Simulation summary

CaTiV(PO$_4$)$_3$ (space group Cc) / r2SCAN+U / bulk elastic modulus 136 GPa
GdAs (space group Fm$\bar{3}$m) / revPBE+D3 / lattice parameter along the a axis 5.781 angstrom; vs measured: a = 5.864 Å
CaZn6Si2 (space group P4/mmm) / r2SCAN / bulk elastic modulus 81 GPa
Sr3LaTi4N8 (space group Pmm2) / r2SCAN / ρλ product 51.1 10⁻¹⁶ Ω m² / ρλ figure of merit along the optimum axis 31.7 10⁻¹⁶ Ω m² / ρ × λ (worst-case axis) 83.7 10⁻¹⁶ Ω m² / charge-current spin polarization P$_j$ (majority spin positive) 0.00 %
güggenite (MgCu$_2$O$_3$), ε = +1% along [100], all other strain components zero / r2SCAN / mean NN distance 1.935 angstrom / min. Cu–1NN distance 1.901 angstrom / longest Cu bond length in the first coordination shell 2.041 angstrom
Nb$_2$WMo$_8$ (space group C2/m) / r2SCAN / Nb 4d partial density of states at the Fermi level per eV per Nb atom 0.39 / W 5d partial density of states at the Fermi level per eV per W atom 0.32 / Mo 4d partial density of states at the Fermi level per eV per Mo atom 0.42
MgAg$_2$Zn (space group Fm$\bar{3}$m), (100)-oriented surface, half a layer of MgZn termination above 2 Ag / r2SCAN / mean surface energy γ 1.16 J m-2 / average of the principal surface stresses (mean of both faces, tension positive) 1.2 N/m
Sc$_2$IrAg (space group Fm$\bar{3}$m) / PBEsol / bulk elastic modulus 135 GPa